First-principles data

* ErAgS2 (I41md), electrons: HSE06 maximum power factor per unit relaxation time (PF/τ) for Seebeck magnitudes ≥ 100 μV/K at 300 K 2.1 ×10¹⁰ W/(m K² s), maximum power factor per unit relaxation time (PF/τ) for Seebeck magnitudes ≥ 100 μV/K at 600 K 5.9 ×10¹⁰ W/(m K² s)
* hafnium trisulfide (Cmcm), P on the S site, on the 8g position, fractional coordinates 0.2, 0.91, 0.25: r²SCAN+rVV10 with HSE06 band edges (remark: further charges may be stable) 300 K emission peak width (FWHM) for capture of a VBM hole by the -1 charge state 0.29 eV
* Ba2In4Ga3Bi intermetallic (P-4m2): r2SCAN modulus of the bismuth nuclear quadrupole coupling e²Qq/h 391 MHz, highest zero-field quadrupole resonance frequency of the Bi nuclei 65.1 MHz
* HfO2 glass, Sc on the Hf site: HSE06 (remark: this method missed its lab check; a learned potential made the glass; only 2 of 6 sites gave a value) 1σ site-to-site variation in the vertical trap level above E_V, charge state change -1 to 0 0.06 eV
* Mn2Na2As2O (I4/mmm): HSE06 calculated bandgap 0.0 eV
* GeSe glass (atomic ratio Ge:Se = 31:69): r²SCAN with HSE06's shift (remark: a learned potential made the glass) n (λ = 1550 nm) 2.465
* barium hexafluorogermanate (R-3m): HSE06 volume per atom 14 A^3/atom; vs observed: volume 13.63 Å³/atom (diffraction)
* NbGe2/Si(001) stack: r2SCAN interfacial energy per unit area (γ_int) 1.09 J/m2
* magnesium aluminum bismuth oxide Mg2AlBiO6 (R3): HISS calculated maximum bandgap in the neighbourhood of the Fermi energy 3.832 eV, calculated energy gap between occupied and unoccupied states 3.825 eV
* sodium scandium chromium telluride Na3Sc3CrTe8 (R-3m): r²SCAN+rVV10 modulus of the scandium nuclear quadrupole coupling e²Qq/h 4.41 MHz, highest zero-field quadrupole resonance frequency of the Sc nuclei 0.891 MHz, electric field gradient (EFG) V_zz at chromium nuclei -1.45 ×10²¹ V/m², Cr-site field-gradient asymmetry parameter 0.00, modulus of the chromium nuclear quadrupole coupling e²Qq/h 5.28 MHz, highest zero-field quadrupole resonance frequency of the Cr nuclei 2.64 MHz
* CrB-type SrSi (Cmcm): r2SCAN (remark: without LO-TO splitting) highest phonon wavenumber at q = 0 (without LO–TO splitting) 341 cm-1
* Ag5PS4Cl2 (Amm2): r2SCAN low-frequency dielectric constant 13